compound & symmetry & system & experiment & functional & remark & result \\
\hline
C17H14ClNO2 & #2 & - & - & r2SCAN+rVV10 & - & magnitude of the Cl quadrupole coupling constant 68.7 MHz; highest-frequency Cl NQR line 34.4 MHz \\
C22H34Cu2I2O4S4 & C2/m & H vacancy, site 8j at 0.19 0.2 0.02 & - & r2SCAN+rVV10 with HSE06 band edges & - & ZPL (h⁺ capture at q = -1) 3.24 eV; Franck–Condon shift for hole capture at charge -1 0.86 eV; average phonon energy ⟨ħω⟩ for hole trapping at a defect of charge -1 116 meV; lower limit on the Huang–Rhys factor for hole capture by a center of charge -1 7.4; classical hole capture barrier (q = -1) 1.65 eV; emission peak energy for radiative hole capture in charge state -1 2.38 eV \\
Y3Ni6Ge2 & Im-3m & - & - & r2SCAN & - & optical reflectivity R at 450 nm 46 %; optical reflectivity R at 550 nm 65 %; optical reflectivity R at 633 nm 66 %; optical reflectivity R at 650 nm 66 % \\
Na2ZnS2 (sodium zinc sulfide) & #14 & - & - & r2SCAN & - & d_NN(Zn–S) 2.27 Å; d_NN(Na–S) 2.79 Å \\
melt-quenched amorphous Zr0.91Y0.09Ox & - & - & - & r2SCAN+rVV10 & a learned potential made the glass; this method failed its lab check; its conductivities tend to be low & Allen-Feldman thermal conductivity at room temperature 1.08 W/(m K); thermal diffusivity D at room temperature 0.420 mm²/s \\
NbWS4 & Amm2 & - & - & HSE06+D3(BJ) & doubtful & N(E) within ~0.2 eV of E_F 0.317 states/eV per atom; polycrystalline shear modulus in the Voigt-Reuss-Hill approximation 54.54 GPa; E_Hill 131.5 GPa; C11 255.3 GPa; C12 67.45 GPa; C13 11.91 GPa \\
α-GeSe & - & Al on the Ge site & - & r2SCAN+rVV10 with HSE06 band edges & - & Franck–Condon shift for hole capture at charge -1 0.40 eV; average phonon energy ⟨ħω⟩ for hole trapping at a defect of charge -1 15 meV; classical hole capture barrier (q = -1) 0.14 eV; full width at half maximum of the emission band at room temperature for hole capture at charge -1 0.34 eV \\
FeTa3(PO4)6 & R3 & - & - & r2SCAN+U and HSE06 & - & wavenumber of the highest-lying longitudinal polar phonon 1304 cm^-1 \\
Au4Al3 intermetallic & #139 & - & - & r2SCAN & - & calculated band gap 0.00 eV \\
Ti5TaC5 (titanium tantalum carbide) & #12 & - & - & r2SCAN & - & ω_p 3.26 eV; r.m.s. Fermi speed 3.72 ×10⁵ m/s; electrical resistivity times electron MFP 18.7 ×10⁻¹⁶ Ω m²; ω_p,min 3.06 eV; maximum plasma energy ħω_p 3.57 eV; ρλ product along the best axis 16.1 ×10⁻¹⁶ Ω m² \\
HfNbCr intermetallic & #74 & - & - & r2SCAN & - & average Bader volume per Hf atom 16.7 Å3; average Bader volume per Nb atom 20.3 Å3; average Bader volume per Cr atom 16.8 Å3 \\
monoclinic ZrO2 & P21/c & Au on Zr's site & - & DD-RSH-CAM & - & E(+/-) - E_VBM 1.75 eV; E_CBM - E(+/-) 4.52 eV; E(-/2-) - E_VBM 3.63 eV; E_CBM - E(-/2-) 2.64 eV; E(2-/3-) - E_VBM 4.23 eV; E_CBM - E(2-/3-) 2.04 eV \\
LiBaSb (lithium barium antimonide) & #194 & (10-10) surface plane, a half-occupied layer of Ba termination above LiSb & - & r2SCAN+rVV10 & - & surface energy σ 0.74 J/m2 \\
interface of GaSb with AlSb, (110) orientation, at the in-plane lattice constant of In0.6875Ga0.3125As & - & - & the interface of GaSb with AlSb: conduction band offset = 0.487 eV (AlSb's edge is the higher, 300 K), valence band offset = 0.4 eV (GaSb's edge is the higher, 300 K) & HSE06 with spin–orbit coupling & - & CBO (AlSb relative to GaSb) -0.0782 eV; VBO (GaSb relative to AlSb) 0.400 eV; calculated bandgap of GaSb 0.531 eV; calculated bandgap of AlSb 0.853 eV \\
InGaV2O8 (indium gallium vanadium oxide) & #3 & (1,1) superlattice & - & HSE06 & - & mean atomic volume 10.3 Å3/atom \\
dolomite-type BaSn(BO3)2 & - & - & thermal conductivity = 5.4 W/(m K) (commercial low-temperature co-fired ceramic) & Boltzmann equation in the hybrid HSE06 & - & proportion of lattice thermal conductivity due to interband phonon tunnelling at room temperature (Boltzmann transport, HSE06) 5.15 %; lattice thermal conductivity anisotropy ratio κ_max/κ_min at room temperature (BTE, HSE06) 2.02; phonon thermal conductivity κ_ph in the direction where it is lowest, from the Boltzmann equation with HSE06 at room temperature 2.76 W/(m K); mean ratio of phonon linewidth to phonon frequency at room temperature from the Boltzmann equation with HSE06 force constants 2.06 %; average lattice thermal conductivity at room temperature (HSE06) 4.62 W/(m K) \\
CsBa2SnS4 (cesium barium tin sulfide) & #63 & - & - & r2SCAN+rVV10 & - & Bader partial charge averaged over Cs sites 0.81 e; Bader partial charge averaged over Ba sites 1.48 e; Bader partial charge averaged over Sn sites 1.19 e; Bader partial charge averaged over S sites -1.24 e \\
Nb14WFe intermetallic & #123 & neutral Fe on the Nb site (site 2 of 5), 32-site supercell & - & r2SCAN & - & N(E) within ~0.4 eV of E_F 1.002 states/eV per atom \\
h-ZrRuP & #189 & - & - & r2SCAN & - & d_NN(Ru–P) 2.47 Å; d_NN(Zr–P) 2.68 Å \\
PbSnTe2 (lead tin telluride) & #166 & - & - & r2SCAN+rVV10 shifted to the HSE06 gap & - & calculated absorption edge offset above E_g 0.23 eV; photon energy hν at the 10 per micron onset of direct absorption 1.19 eV; α_direct at λ = 589 nm 140 per μm; maximum theoretical PV efficiency for a 0.5-micrometer-thick absorber (direct absorption only) 19.0 % \\
scheelite-type BaWO4 & - & - & - & vdW-DF-cx & - & C33 82.9 GPa; C44 27.8 GPa; C66 36.7 GPa \\
Ba6Bi2SbI3 & #12 & - & - & r2SCAN+rVV10 & - & magnitude of the Sb quadrupole coupling constant 67.6 MHz; highest-frequency Sb NQR line 20.3 MHz \\
chalcopyrite CuGaTe2 & I-42d & - & band gap = 1.23 eV (chalcopyrite) & HSE06 & - & calculated band gap 1.33 eV \\
C14H24N2NiO15P4 & C2/c & +2% biaxial strain in the (001) plane, other dimensions held & - & LDA & - & maximum spin magnetic moment on a single atom 1.534 μB \\
PtTe5 (platinum telluride) & #12 & - & - & r2SCAN+rVV10 & elastically unstable & C46 24.4 GPa \\
Y2Se3 (yttrium selenide) & #12 & - & - & PBEsol & without LO-TO splitting & ω_max(Γ) 222 cm^-1 \\
BeGeN2 & Pna21 & (010) surface, 5.9 Å film & bulk BeGeN2 (Pmc21): band gap = 4.9 eV (powder, diffuse reflectance) & HSE06 & - & calculated band gap 3.87 eV \\
Y2MgZr3N6 & C2/m & - & - & r2SCAN & - & mean atomic volume 12.7 Å3/atom \\
Na5PaS5 (sodium protactinium sulfide) & #12 & absolute temperature 600 K & - & r2SCAN & - & median free path of the heat carriers 12 nm; median v_g of heat-carrying phonons 2.2 km/s; median heat-carrier lifetime 5.2 ps \\
CsCl-type LuCd & #221 & (100) surface plane, Lu termination above Cd & - & r2SCAN & - & work function φ 3.21 eV \\
EuPd intermetallic & #63 & - & - & PBEsol & - & a 3.958 Å; lattice parameter b 10.87 Å; unit-cell parameter c 4.357 Å; D_calc 9.154 g/cm3; average nearest-neighbor distance 2.900 Å \\
InCrO4F & #12 & - & - & r2SCAN & - & average Bader volume per In atom 11.5 Å3; average Bader volume per Cr atom 7.3 Å3; average Bader volume per O atom 17.7 Å3; average Bader volume per F atom 16.6 Å3 \\